1. C22H24O4S2 (No. 2): r2SCAN+rVV10 electron effective mass at 18° from [101] 1.1 m₀, me* at 28° from the (010) plane normal 2.1 m₀, electron effective mass at 3° from [11−1] 24 m₀
2. Ga2Se3 (No. 164): HSE06+D3 V/N 21.1 A^3/atom; vs experiment: Ga2Se3 (Cc): volume = 24.56 Å³/atom (diffraction)
3. LiCd2(SeO3)2(OH) (P21/c): r2SCAN meta-GGA shortest H–O bond length 0.97 Å, shortest Se–O bond length 1.70 Å, shortest Li–O bond length 1.92 Å, shortest Cd–O bond length 2.25 Å
4. tavorite-type LiNiSO4F: r2SCAN+U net spin moment 0.00 μ_B/atom
5. Mg24Dy5 (No. 217): r2SCAN meta-GGA optical dielectric constant (real part, 633 nm) -18, absorptive part ε2 of the complex permittivity for 633 nm light 17
6. Au2PtMgO4 (No. 10): HSE06 hybrid DFT calculated Eg 0.76 eV
7. HfU3K4S8 (No. 166): r2SCAN+rVV10 V/N 25.2 A^3/atom
8. Na3IrN6O12 (No. 166), 193Ir Mössbauer spectrum: r2SCAN meta-GGA isomer shift at Ir nuclei with respect to a metallic Ir absorber -0.83 mm/s
9. film of LaTe on Cd2SeTe(001): r2SCAN meta-GGA interfacial energy per unit area (γ_int) -0.51 J m-2
10. ZrHfGe2As2 (No. 99): RPA@r2SCAN enthalpy of formation -0.73 eV per atom
11. ScNi2(100) deposited on trigonal La2O3(0001): r2SCAN+rVV10 shortest interatomic distance across the interface 2.00 Å, interfacial dipole energy 1.96 eV
12. CuRu (No. 51): HSE06 hybrid DFT lowest zone-centre optic mode frequency (negative when imaginary) 104.0 cm^-1
13. TlInCl6 (No. 148): SevenNet-0 (machine-learned potential) lowest zone-centre optic mode frequency (negative when imaginary) 56.84 cm^-1
14. L21 GaMnCo2: r2SCAN meta-GGA net spin moment 1.10 μ_B/atom; vs experiment: saturation moment per atom = 1.01 μB (L21, spontaneous magnetisation at 4.2 or 5 K)
15. Ga2In3P2As3 (No. 8): HSE06 hybrid DFT calculated Eg 0.62 eV
16. Zr5Al3C(0001) deposited on GaSb(111)A: r2SCAN+rVV10 shortest interatomic distance across the interface 2.20 Å